DFT results

When RaMg$_2$S$_2$O in Immm, No. 71 is calculated with DFT-PBEsol, the bulk elastic modulus is 63 GPa.
When ordered Sn$_{0.5}$Si$_{2.5}$N$_4$ in F$\bar{4}$3m, No. 216 is calculated with DFT-r2SCAN, the calculated band gap E$_g$ is 3.98 eV.
When ordered Mg$_{0.5}$Zn$_{0.5}$Co$_2$S$_4$ in F$\bar{4}$3m, No. 216 ((111) biaxial strain, ε = -3%) is calculated with PBEsol+DMFT, the largest local d moment surviving at long times in the paramagnet is 0.000 μ_B and the maximum instantaneous local moment of a d shell is 1.263 μ_B.
We ran r2SCAN with spin–orbit coupling on C$_5$H$_{11}$N in P2$_1$/c, No. 14 and found that its spin-orbit-induced spin splitting in the valence band is 0.00 meV, its linear spin-splitting coefficient for holes is 0.00 eV Å, its spin-splitting energy ΔE (CB) is 0.00 meV and its k-linear conduction-band spin-splitting coefficient is 0.00 eV Å.
When CaBi$_3$O(PO$_4$)$_3$ in P2$_1$/m, No. 11 is calculated with DFT-r2SCAN, the mean Ca Bader volume is 13.1 Å^3, the mean Bi Bader volume is 19.1 Å^3, the mean P Bader volume is 2.9 Å^3 and the mean O Bader volume is 16.3 Å^3.
When UHO in F$\bar{4}$3m, No. 216 is calculated with DFT-r2SCAN, the magnetic moment on the uranium atom is 2.20 μ_B and the magnetic moment on the hydrogen atom is 0.05 μ_B.
When NaLuTe$_2$ in P$\bar{6}$m2, No. 187 is calculated with PBEsol+D3 (remark: doubtful: it includes the strain energy of another functional's geometry), the formation enthalpy is -0.99 eV per atom.
We ran DFT-r2SCAN on ZnIn in Pm-3m (remark: elastically unstable) and found that its elastic tensor component C$_{11}$ is 43.0 GPa, its elastic tensor component C$_{12}$ is 54.9 GPa and its elastic tensor component C$_{44}$ is -1.4 GPa.
We ran DFT-r2SCAN on the Ca$_5$PdAg$_4$ (101) surface in P4/mmm, No. 123 (film thickness 3.5 Å) and found that its average nearest-neighbor distance ⟨d$_{NN}$⟩ is 2.872 Å, its slab thickness between the outermost nuclei is 2.845 Å and its closest atom–atom distance is 2.694 Å.
We ran DFT-r2SCAN on CO$_2$ in P4$_2$/mnm, No. 136 and found that its volume is 14.7 Å3/atom. In the lab, CO2 (Pa-3) shows a volume of 14.82 Å³/atom (150 K, diffraction).
When a defect pair of a phosphorus substitutional on silicon and a carbon substitutional on nitrogen in β-Si$_3$N$_4$ is calculated with DFT-HSE06 (remark: some electrons of C_N–P_Si(-4) may be the host's own; C_N–P_Si(-4) may not be converged), the spin magnetic moment in the -4 charge state is 0 μ_B.
We ran DFT-r2SCAN on La$_3$Bi$_{13}$Ti$_{12}$O$_{48}$ in P1, No. 1 and found that its average electron effective mass is 1.10 m₀.
When TaWIr$_6$ in P$\bar{6}$m2, No. 187 ((0001) biaxial strain, ε = +1%) is calculated with BEEF-vdW, the volume is 15.2 Å3/atom.
We ran DFT-r2SCAN on CoPd2Cu in R-3m and found that its absolute value of the nuclear quadrupole coupling constant of palladium is 82.8 MHz, its highest nuclear quadrupole resonance frequency of palladium is 24.8 MHz, its zz component of the Cu electric-field-gradient tensor in its principal axis system is -1.38 ×10²¹ V/m², its η of the EFG at Cu is 0.00, its absolute value of the nuclear quadrupole coupling constant of copper is 7.34 MHz and its highest nuclear quadrupole resonance frequency of copper is 3.67 MHz.
We ran DFT-r2SCAN on Pd$_2$AuSi$_4$ in R$\bar{3}$m, No. 166 and found that its wavelength of the dip in reflectivity is 440 nm and its R at the reflectance dip is 49 %.
We ran DFT-r2SCAN on LaPdCuZn in R3m, No. 160 and found that its elastic tensor component C$_{11}$ is 134 GPa, its elastic tensor component C$_{12}$ is 63.4 GPa, its elastic tensor component C$_{13}$ is 55.3 GPa, its elastic tensor component C$_{33}$ is 111 GPa, its elastic tensor component C$_{44}$ is 20.5 GPa and its elastic tensor component C$_{14}$ is 0.6 GPa.
When C11H10N2O2S2 in P-1 is calculated with r2SCAN+rVV10, the elastic tensor component C$_{45}$ is 3.6 GPa, the elastic tensor component C$_{46}$ is -1.3 GPa and the elastic tensor component C$_{56}$ is -3.1 GPa.
When SrMo$_2$O$_4$(AsO$_4$)$_2$ in P2$_1$/c, No. 14 is calculated with r2SCAN+rVV10, the volume-normalized sum of IR mode intensities from 770 to 1250 cm⁻¹ is 34.59 km/mol per Å³.
We ran r2SCAN+rVV10 on SbOF$_3$ in Imma, No. 74 and found that its mean Sb Bader volume is 9.0 Å^3, its mean O Bader volume is 14.7 Å^3 and its mean F Bader volume is 14.0 Å^3.
When NiMoN2 in Amm2 is calculated with DFT-r2SCAN (remark: the magnetic order is undecided), the magnetic moment is 0.01 μB per atom.
We ran DFT-r2SCAN on AlTi$_4$Mo$_5$ in P4/mmm, No. 123 and found that its crystallographic density D$_x$ is 7.386 g/cm3, its average nearest-neighbor distance ⟨d$_{NN}$⟩ is 2.719 Å, its a-axis lattice constant is 3.258 Å, its cell parameter along the c axis is 14.79 Å and its average Ti-site bond length (first coordination sphere) is 2.867 Å.
We ran DFT-r2SCAN on Zr$_4$MnZn$_3$ in P4/mmm, No. 123 and found that its ε″ (interband, 3 eV) is 16 and its ε″ (interband, 5 eV) is 7.3.
When MnTaWO6 in P42nm is calculated with r2SCAN+U, the magnetic moment is 0.00 μB per atom.
When MoSiGe in P3$_2$12, No. 153 (at 6 GPa) is calculated with DFT-r2SCAN, the volume is 13.8 Å3/atom.
When GdRh$_5$ in P6/mmm, No. 191 is calculated with DFT-r2SCAN, the electronic density of states at the Fermi level N(E$_F$) is 1.16 per eV per atom.
We ran r2SCAN shifted to the HSE06 gap on Cs2AgPdO4 in Amm2 and found that its photon energy at which the direct absorption coefficient reaches 10 μm⁻¹ is 1.73 eV.
When Ba2Ta2O7 in Cmcm is calculated with DFT-r2SCAN, the volume is 14.8 Å3/atom.
We ran DFT-r2SCAN on DyCoGe in Pnma and found that its mean Dy Bader volume is 16.3 Å^3, its mean Co Bader volume is 15.6 Å^3 and its mean Ge Bader volume is 21.0 Å^3.
When Cu2ZnZrSe4 in I-4 is calculated with DFT-PBEsol, the lowest zone-centre optic mode frequency (negative when imaginary) is 49.21 cm^-1.
We ran r2SCAN with HSE06 band edges on an oxygen substitutional on bismuth in antiperovskite Mg$_3$BiN and found that its zero-phonon line for hole capture in charge state 0 is 1.04 eV, its Franck–Condon shift for hole capture at charge 0 is 0.40 eV, its ⟨ħω⟩ (h⁺ capture, initial q = 0) is 39 meV, its lower bound on the Huang–Rhys factor S for hole capture in charge state 0 is 10.3, its crossing-point barrier for nonradiative multiphonon hole capture by the center in charge state 0 is 0.25 eV and its vertical emission energy for radiative hole capture by the 0 state is 0.64 eV.
When Ca3In3SnBi2 in P-62m is calculated with r2SCAN+rVV10 (remark: elastically unstable), the elastic tensor component C$_{11}$ is 42.9 GPa, the elastic tensor component C$_{12}$ is 51.3 GPa, the elastic tensor component C$_{13}$ is 28.1 GPa, the elastic tensor component C$_{33}$ is 59.1 GPa and the elastic tensor component C$_{44}$ is -2.2 GPa.
When CuSSrTe₂Y in Cmcm, no. 63 is calculated with r2SCAN+rVV10, the volume is 26.1 Å3/atom.